CaAs<sub>2</sub>O<sub>6</sub> (P-31m) was studied in HSE06 hybrid DFT, where its calculated smallest direct band-gap energy E<sub>g</sub>,dir equals 6.09 eV and its calculated band-gap energy (incl. SOC) equals 5.78 eV.

Within r²SCAN+rVV10, Ag<sub>2</sub>KIBr<sub>8</sub> (P-1) is found to have a calculated smallest direct band-gap energy E<sub>g</sub>,dir of 0.33 eV and a calculated band-gap energy (incl. SOC) of 0.22 eV.

Within HSE06 hybrid DFT, Cu<sub>2</sub>CaSr<sub>2</sub>O<sub>4</sub>Cl<sub>2</sub> (I4/mmm) is found to have a calculated smallest direct band-gap energy E<sub>g</sub>,dir of 3.47 eV.

Within HSE06 hybrid DFT, Li<sub>2</sub>La<sub>3</sub>CmSb<sub>2</sub>O<sub>12</sub> (P1) is found to have a calculated smallest direct band-gap energy E<sub>g</sub>,dir of 5.80 eV and a calculated band-gap energy (incl. SOC) of 5.03 eV.

Within r²SCAN+U, FeMnLaO<sub>5</sub> (Pbam) is found to have a calculated smallest direct band-gap energy E<sub>g</sub>,dir of 2.03 eV.

Within HSE06 hybrid DFT, Ca<sub>2</sub>TeAt<sub>2</sub> (P-3m1) is found to have a calculated smallest direct band-gap energy E<sub>g</sub>,dir of 3.88 eV, a calculated band-gap energy (incl. SOC) of 2.46 eV and a calculated spin-orbit-corrected direct band-gap energy of 3.13 eV.

NiCuF<sub>4</sub> (Pc) was studied in HSE06 hybrid DFT, where its calculated smallest direct band-gap energy E<sub>g</sub>,dir equals 4.54 eV.

Within HSE06 hybrid DFT, PbFCl-type praseodymium oxychloride (P4/nmm) (remark: 4f levels left out) is found to have a calculated smallest direct band-gap energy E<sub>g</sub>,dir of 5.99 eV.

ReZnF<sub>6</sub> (R-3) was studied in r2SCAN meta-GGA, where its calculated smallest direct band-gap energy E<sub>g</sub>,dir equals 2.58 eV and its calculated band-gap energy (incl. SOC) equals 2.25 eV.

Sc2MoN4 (P63mc) was studied in r2SCAN meta-GGA, where its calculated smallest direct band-gap energy E<sub>g</sub>,dir equals 1.97 eV.

WTiCaO<sub>6</sub> (P-31c) was studied in HSE06 hybrid DFT, where its calculated smallest direct band-gap energy E<sub>g</sub>,dir equals 4.94 eV, its calculated band-gap energy (incl. SOC) equals 4.81 eV and its calculated spin-orbit-corrected direct band-gap energy equals 4.84 eV.

YPdRuO5 (P21/m) was studied in r2SCAN meta-GGA, where its calculated smallest direct band-gap energy E<sub>g</sub>,dir equals 0.38 eV.

Within an optimally tuned hybrid with spin-orbit coupling, zero-dimensional perovskite tetracesium lead hexabromide (lattice parameters and atomic positions from r2SCAN+rVV10) is found to have a calculated smallest direct band-gap energy E<sub>g</sub>,dir of 5.41 eV. Measurements on Cs4PbBr6 (R-3c) find an optical gap of 3.9 eV (Pb2+ A-band transition energy).

Within HSE06 hybrid DFT, Mg4B6O12Se (I-43m) is found to have a calculated smallest direct band-gap energy E<sub>g</sub>,dir of 6.82 eV and a calculated band-gap energy (incl. SOC) of 6.75 eV.

WMnBaO<sub>6</sub> (P312) was studied in HSE06 hybrid DFT, where its calculated smallest direct band-gap energy E<sub>g</sub>,dir equals 3.70 eV and its calculated band-gap energy (incl. SOC) equals 3.66 eV.

Within r²SCAN+U, Li4Sn3V5O16 (P1) is found to have a calculated smallest direct band-gap energy E<sub>g</sub>,dir of 0.92 eV and a calculated band-gap energy (incl. SOC) of 0.89 eV.